DFT results

1. InBr (Pm-3m): GLLB-SC computed band gap 2.10 eV; vs experiment: InBr (Cmcm): band gap 2.13 eV (an indirect exciton gap, at 2 K, by wavelength-modulated absorption, on a single crystal)
2. KNaBa2Br6 (R3): GW (G0W0 from r2SCAN) computed band gap 7.13 eV
3. CuCrTe4 (P2/m): HSE06 hybrid DFT computed band gap 0.00 eV
4. Ti5Pd (P4/mmm): HISS+SOC computed band gap 0.00 eV